Simulation summary

When tetragonal CaNiO<sub>3</sub> (I4/mcm) is calculated with r2SCAN+U, the spin polarization at the Fermi level is 100 %. When monoclinic Ba<sub>2</sub>Rh (C2/m) is calculated with r2SCAN+rVV10, the interlayer spacing in the crystal is 7.27 angstrom and the min. interlayer contact length is 4.66 angstrom. We ran r2SCAN+rVV10 on orthorhombic In<sub>2</sub>Te<sub>3</sub> (indium(III) telluride) (Imm2) (temperature: 600 K) and found that its lattice thermal conductivity (κ<sub>l</sub>) along [100] is 1.1 W/mK, its κ<sub>L</sub> along b is 0.60 W/mK and its lattice thermal conductivity along [001] is 0.54 W/mK. We ran DFT (r2SCAN) on hexagonal Ti<sub>3</sub>MnNi<sub>2</sub>Al<sub>3</sub> (P-62m) and found that its G is 58.3 GPa, its Young's modulus of elasticity is 154 GPa, its Poisson's ratio is 0.32, its density is 5.24 g cm⁻³, its bulk modulus is 142 GPa and its universal anisotropy factor A<sub>U</sub> is 0.07. When holes in cubic LiRhO<sub>2</sub> (Fd-3m) is calculated with r2SCAN + SOC (remark: The undoped crystal's own electrons and holes change the coefficient by 10 μV/K or more up to 10¹⁸ per cm³ at 900 K, and the second set's often at heavier doping and lower temperature too. Those values hang on the gap, and on giving electrons and holes the same relaxation time. r2SCAN usually makes a gap too narrow. HSE06 gives these bands a gap of 3.38 eV; The holes are so heavy that they may hop rather than move in bands, which the calculation assumes), the S at carrier concentration 1e+18 cm⁻³ and T = 900 K is 929 uV/K, the S at carrier concentration 1e+19 cm⁻³ and T = 900 K is 750 uV/K, the S at carrier concentration 1e+20 cm⁻³ and T = 900 K is 552 uV/K and the S at carrier concentration 1e+21 cm⁻³ and T = 900 K is 354 uV/K. We ran r2SCAN+rVV10 on C20H8F6O6 (P-1) and found that its valence-band separation E<sub>v1</sub> − E<sub>v2</sub> is 0.10 eV. When tyrrellite (CuCo<sub>2</sub>Se<sub>4</sub>) is calculated with DFT (r2SCAN), the E<sub>f</sub> is -0.4 eV/atom. When C15H16N2OS (P21) is calculated with r2SCAN+rVV10, the occupation n_2p per N atom is 3.5, the centre of gravity of the occupied N 2p states with respect to the top of the valence band is -4.09 eV, the occupation n_3p per S atom is 4.0 and the centre of gravity of the occupied S 3p states with respect to the top of the valence band is -2.59 eV. We ran DFT (r2SCAN) on Ag4ZnGa2 (Immm) (remark: elastically unstable) and found that its density is 8.94 g cm⁻³. We ran r2SCAN+U+rVV10 on K2FeSnCl6 (P-1) and found that its effective mass of electrons is 2.60 m_0. We ran DFT (r2SCAN) on tetragonal Sc<sub>3</sub>Ru<sub>4</sub>Ga (P4/mmm) and found that its G is 68.5 GPa, its Young's modulus of elasticity is 180 GPa, its Poisson's ratio is 0.32, its density is 8.10 g cm⁻³, its bulk modulus is 163 GPa and its universal anisotropy factor A<sub>U</sub> is 0.11. When rhombohedral RbTl<sub>2</sub>BiBr<sub>6</sub> (R3) is calculated with hybrid DFT (HSE06), the calculated E<sub>gap</sub> is 3.9 eV. We ran HSE06 + SOC on electrons in Mg2HgZnSe4 (I-42m) and found that its S at carrier concentration 1e+18 cm⁻³ and T = 300 K is -261 uV/K, its S at carrier concentration 1e+19 cm⁻³ and T = 300 K is -99 uV/K and its S at carrier concentration 1e+20 cm⁻³ and T = 300 K is -26 uV/K. We ran DFT (r2SCAN) on trigonal Zr<sub>3</sub>AuCN (P-3m1) and found that its calculated E<sub>gap</sub> is 0.0 eV. When rhombohedral Ni<sub>2</sub>Se<sub>3</sub> (R-3m) is calculated with r2SCAN+rVV10, the density is 6.756 g cm⁻³, the average nearest-neighbor distance ⟨d<sub>NN</sub>⟩ is 2.345 angstrom, the a is 3.542 angstrom, the lattice parameter c is 48.09 angstrom and the mean bond length between the Ni site and its 6 nearest neighbours is 2.373 angstrom. When triclinic V<sub>3</sub>O<sub>5</sub> (trivanadium pentoxide) (P-1) is calculated with r2SCAN+U, the atomic volume is 10 Å^3/atom. In the lab, V3O5 (C2/c) shows a volume of 10.17 Å³/atom (diffraction). We ran DFT (r2SCAN) on monoclinic YAl<sub>3</sub>N<sub>4</sub> (Cm) and found that its pressure coefficient of the highest-frequency mode is 4.5 cm-1/GPa, its −d ln ω<sub>max</sub>/d ln V is 1.01, its minimum phonon Gruneisen parameter with a low-frequency cutoff of 50 cm-1 is -0.9 and its B<sub>0</sub> is 168 GPa. We ran DFT (r2SCAN) on orthorhombic Cu<sub>7</sub>Cd<sub>4</sub>As (Pnnm) and found that its real part of the dielectric function at 633 nm is -12 and its imaginary permittivity ε″ at 633 nm is 22. We ran optB88-vdW on filled β-cristobalite-type CsTaN<sub>2</sub> (Fd-3m) and found that its lowest zone-center optical phonon frequency (negative if imaginary) is -104.9 1/cm. We ran hybrid DFT (HSE06) on orthorhombic La<sub>4</sub>Bi<sub>2</sub>S<sub>9</sub> (Pnma) and found that its ε<sub>∞</sub> is 8.12, its refr. index is 2.85, its refractive index anisotropy (Δn) is 0.046, its sub-bandgap reflectance is 0.231 and its clamped-ion polarisability is 62.1 Å³ per formula unit. When monoclinic Y<sub>2</sub>Ni<sub>2</sub>Ir (C2/c) is calculated with DFT (r2SCAN), the occupation n_4d per Y atom is 2.1, the yttrium 4d band centre (filled states only, Fermi level at zero) is -2.52 eV, the occupation n_3d per Ni atom is 8.9, the nickel 3d band centre (filled states only, Fermi level at zero) is -1.93 eV, the occupation n_5d per Ir atom is 8.1 and the iridium 5d band centre (filled states only, Fermi level at zero) is -2.81 eV. We ran DFT (r2SCAN) on monoclinic Rh<sub>7</sub>Bi<sub>4</sub>S<sub>4</sub> (C2/m) and found that its occupation n_4d per Rh atom is 8.3, its rhodium 4d band centre (filled states only, Fermi level at zero) is -2.63 eV, its occupation n_6s per Bi atom is 1.8, its bismuth 6s band centre (filled states only, Fermi level at zero) is -11.45 eV, its occupation n_6p per Bi atom is 2.9 and its bismuth 6p band centre (filled states only, Fermi level at zero) is -3.57 eV. We ran r2SCAN+rVV10 on bcc Na(100) on top of cubic YSe(100), lattice match 2 and found that its work of separation is 0.568 J/m², its smallest cross-interface atomic separation is 2.84 angstrom and its contact potential across the interface is 0.00359 eV. When Br at the Se position in monoclinic TlSbP<sub>2</sub>Se<sub>6</sub> (P2<sub>1</sub>) (2a (0.34, 0.41, 0.99)) is calculated with hybrid DFT (HSE06), the trap level E<sub>t</sub> − E<sub>v</sub> (+/−) is 1.09 eV and the trap depth E<sub>c</sub> − E<sub>t</sub> (+/−) is 0.99 eV. We ran DFT (r2SCAN) on amorphous nickel-titanium-tantalum-nitrogen (68 at.% Ni, 12 at.% Ti, 11 at.% Ta and 9 at.% N) (remark: a learned potential made the glass) and found that its density is 9.518 g cm⁻³ and its formation energy per atom is -0.265 eV/atom. We ran r2SCAN+rVV10 on tetragonal RbLuSe<sub>4</sub> (P4/nbm) and found that its effective mass of electrons is 0.49 m_0. When tetragonal VPt<sub>4</sub> (I4/m) is calculated with DFT (r2SCAN), the elastic constant C<sub>11</sub> is 373 GPa, the elastic constant C<sub>12</sub> is 173 GPa, the elastic constant C<sub>13</sub> is 198 GPa, the elastic constant C<sub>33</sub> is 332 GPa, the elastic constant C<sub>44</sub> is 127 GPa and the elastic constant C<sub>66</sub> is 87.3 GPa. We ran hybrid DFT (HSE06) on LuOF (P21/c) and found that its calculated E<sub>g</sub> (direct) is 6.55 eV, its calculated energy gap including spin-orbit interaction is 6.43 eV and its calculated spin-orbit-corrected direct band-gap energy is 6.52 eV. When C13H13AgN4O3S (P-1, triclinic) is calculated with r2SCAN+rVV10, the ΔE<sub>hull</sub> is 281 meV per atom, the cohesive energy (E<sub>coh</sub>) is 4.83 eV/atom and the density is 1.99 g cm⁻³. When CaMgHf2O6 (Imm2) is calculated with DFT (r2SCAN), the static dielectric constant κ is 28. We ran hybrid DFT (HSE06) on the (100) triclinic Ag<sub>2</sub>PdSnF<sub>8</sub> surface (P-1) (outermost layer Ag, subsurface F, from the bulk band edges) and found that its surface ionization energy is 7.7 eV. When rhombohedral FrOsF<sub>6</sub> (R-3m) (+2% biaxial strain in (10-10), no Poisson relaxation) is calculated with r2SCANh, the total magnetic moment per atom is 0.4 μ_B/atom.